Calculated properties

Q: What does PBE give for NaCl-type SrS (at 8 GPa)?
A: The volume is 24.6 Å³/atom.
Measurements on SrS (Fm-3m) at ambient pressure find a volume of 27.14 Å³/atom (diffraction).

Q: What does LDA give for beta-NaN3 (at 5 GPa)?
A: The volume is 11.7 Å³/atom.

Task: estimate the PBEsol result for ordered Al0.75Ga0.25As [No. 215].
Answer: volume 22.9 Å³/atom

Q: What does PBE give for D022 VAl3 [I4/mmm] (-2.4% uniaxial strain along [110])?
A: The volume is 14.4 Å³/atom.

Task: estimate the r2SCAN+rVV10 result for Zr4B2SbTe [P-6m2].
Answer: volume 19.1 Å³/atom

Task: estimate the r2SCAN+rVV10 result for LiTaOF4 [No. 15].
Answer: volume 12.7 Å³/atom

Q: What does PET-MAD-S 1.6 (machine-learned potential) give for face-centered cubic Ir?
A: The volume is 14.3 Å³/atom.
In the lab, it shows a volume of 14.15 Å³/atom (diffraction).

Task: estimate the PBE result for TlAlSe2 [No. 15].
Answer: volume 30.2 Å³/atom

Task: estimate the PBEsol result for HfZrTi2N4 [No. 123].
Answer: volume 10.6 Å³/atom

Task: estimate the r2SCAN+rVV10 result for NaSrPo3 [No. 63].
Answer: volume 34.9 Å³/atom

Q: What does MACE-MPA-0 (machine-learned potential) give for Hf2ZrSiO8 [No. 38]?
A: The volume is 11.2 Å³/atom.

Q: What does PET-OMat-S (machine-learned potential) give for NiCuGa [P3m1]?
A: The volume is 12.6 Å³/atom.